DFT results

Task: estimate the GGA-PBEsol result for AgAl4 (I4/mmm) (on the lattice of CuAl4).
Answer: resistivity from phonons at 300 K (in the basal plane) 3.705 μΩ cm, resistivity from phonons at 300 K (along c) 6.872 μΩ cm, electron-phonon coupling constant λ 0.329 and electrons' mean free path at 300 K 18.32 nm

Task: estimate the r²SCAN result for Al (Fm-3m) (-2% uniaxial strain along [001]).
Answer: resistivity from phonons at 300 K (in the basal plane) 2.028 μΩ cm, resistivity from phonons at 300 K (along c) 2.029 μΩ cm, electron-phonon coupling constant λ 0.363 and electrons' mean free path at 300 K 28.49 nm
As measured, unstrained Al (Fm-3m) has a resistivity of 2.82 μΩ cm (300 K) and an electron–phonon coupling constant of 0.38 (by McMillan's formula). As measured, unstrained Al (fcc, Fm-3m) has a resistivity of 2.6 μΩ cm (273 K).

Q: What does GGA-PBEsol give for WHfC (#156) (remark: doubtful)?
A: The resistivity from phonons at 300 K (in the basal plane) is 92.30 μΩ cm, the resistivity from phonons at 300 K (along c) is 86.06 μΩ cm, the electron-phonon coupling constant λ is 0.208 and the electrons' mean free path at 300 K is 5.527 nm.

Q: What does GGA-PBEsol give for MoB (P-6m2) (on the lattice of MoC) (remark: doubtful)?
A: The resistivity from phonons at 300 K (in the basal plane) is 33.65 μΩ cm, the resistivity from phonons at 300 K (along c) is 20.34 μΩ cm, the electron-phonon coupling constant λ is 1.591 and the electrons' mean free path at 300 K is 2.008 nm.
As measured, unstrained MoB (β, Cmcm) has a resistivity of 25 μΩ cm (298 K). As measured, unstrained MoB (β, rhombic, Cmcm) has a resistivity of 25 μΩ cm.

Q: What does GGA-PBEsol give for Nb2CIn MAX phase?
A: The resistivity from phonons at 300 K (in the basal plane) is 17.58 μΩ cm, the resistivity from phonons at 300 K (along c) is 32.45 μΩ cm, the electron-phonon coupling constant λ is 0.328 and the electrons' mean free path at 300 K is 7.490 nm.

Task: estimate the GGA-PBEsol result for NbTiC2 (#123).
Answer: resistivity from phonons at 300 K (in the basal plane) 16.77 μΩ cm, resistivity from phonons at 300 K (along c) 14.69 μΩ cm, electron-phonon coupling constant λ 0.522 and electrons' mean free path at 300 K 6.360 nm

Task: estimate the r²SCAN result for alpha-NiS (P63/mmc) (at 5 GPa).
Answer: resistivity from phonons at 300 K (in the basal plane) 48.53 μΩ cm, resistivity from phonons at 300 K (along c) 25.26 μΩ cm, electron-phonon coupling constant λ 0.627 and electrons' mean free path at 300 K 3.487 nm

Q: What does GGA-PBEsol give for V2WCN2 (P3m1) (remark: doubtful)?
A: The resistivity from phonons at 300 K (in the basal plane) is 23.81 μΩ cm, the resistivity from phonons at 300 K (along c) is 71.41 μΩ cm, the electron-phonon coupling constant λ is 0.146 and the electrons' mean free path at 300 K is 11.47 nm.

Q: What does GGA-PBEsol give for TiSb2 (#140) (+1.5% biaxial (001) strain at constant perpendicular cell length) (remark: doubtful)?
A: The resistivity from phonons at 300 K (in the basal plane) is 62.06 μΩ cm, the resistivity from phonons at 300 K (along c) is 40.63 μΩ cm, the electron-phonon coupling constant λ is 0.105 and the electrons' mean free path at 300 K is 15.85 nm.

Q: What does GGA-PBEsol give for rock-salt YS (-0.8% equibiaxial strain in (001))?
A: The resistivity from phonons at 300 K (in the basal plane) is 17.52 μΩ cm, the resistivity from phonons at 300 K (along c) is 19.27 μΩ cm, the electron-phonon coupling constant λ is 0.583 and the electrons' mean free path at 300 K is 5.487 nm.

Task: estimate the r²SCAN result for ZrTiN2 (P4/mmm) (1 + 1 superlattice).
Answer: resistivity from phonons at 300 K (in the basal plane) 28.18 μΩ cm, resistivity from phonons at 300 K (along c) 22.48 μΩ cm, electron-phonon coupling constant λ 1.091 and electrons' mean free path at 300 K 2.685 nm

Task: estimate the r²SCAN result for Rb (#229) (-1.6% equibiaxial strain in (001)) (remark: doubtful: the k-mesh, or the interpolation on it, may be too coarse).
Answer: resistivity from phonons at 300 K (in the basal plane) 5.133 μΩ cm, resistivity from phonons at 300 K (along c) 5.126 μΩ cm, electron-phonon coupling constant λ 0.100 and electrons' mean free path at 300 K 52.01 nm
When unstrained Rb (bcc, Im-3m) is measured, the resistivity is 11.54 μΩ cm (273 K) and the resistivity is 12.5 μΩ cm (293 K).

Task: estimate the GGA-PBEsol result for AlTi2N (#194).
Answer: resistivity from phonons at 300 K (in the basal plane) 16.47 μΩ cm, resistivity from phonons at 300 K (along c) 22.41 μΩ cm, electron-phonon coupling constant λ 0.266 and electrons' mean free path at 300 K 8.707 nm
In the lab, it shows a resistivity of 34.3 μΩ cm (211 MAX phase, 300 K, sample b, residual resistivity ratio 2.8) and a resistivity of 34.3 μΩ cm (300 K, residual resistivity ratio 2.8).

Task: estimate the GGA-PBEsol result for NiAs-type SnCu (P63/mmc) (+1.2% biaxial strain in the (0001) plane).
Answer: resistivity from phonons at 300 K (in the basal plane) 5.378 μΩ cm, resistivity from phonons at 300 K (along c) 7.265 μΩ cm, electron-phonon coupling constant λ 0.347 and electrons' mean free path at 300 K 15.82 nm

Q: What does GGA-PBEsol give for Ru2LaP2 (#139) (using the LaRu2Si2 cell parameters)?
A: The resistivity from phonons at 300 K (in the basal plane) is 65.19 μΩ cm, the resistivity from phonons at 300 K (along c) is 22.27 μΩ cm, the electron-phonon coupling constant λ is 0.623 and the electrons' mean free path at 300 K is 5.236 nm.
As measured, unstrained Ru2LaP2 (I4/mmm) has a resistivity of 110 μΩ cm (in the basal plane, 300 K, as recorded in the Material Properties Open Database).

Task: estimate the GGA-PBEsol result for shandite-type Sn2Ni3S2 (#166) (external pressure of 5 GPa).
Answer: resistivity from phonons at 300 K (in the basal plane) 27.20 μΩ cm, resistivity from phonons at 300 K (along c) 60.34 μΩ cm, electron-phonon coupling constant λ 0.361 and electrons' mean free path at 300 K 6.516 nm
As measured, Sn2Ni3S2 (R-3m) at ambient pressure has a resistivity of 40 μΩ cm (polycrystal, 98% dense, 300 K, Linseis LSR3-800).